## Ba3NiTa2O9 in #164
r²SCAN+U, at 300 K with vibrations results
volume at 300 K with vibrations by r2SCAN+U: 13.76 Å³ per atom
expt.: volume = 13.53 Å³/atom (diffraction)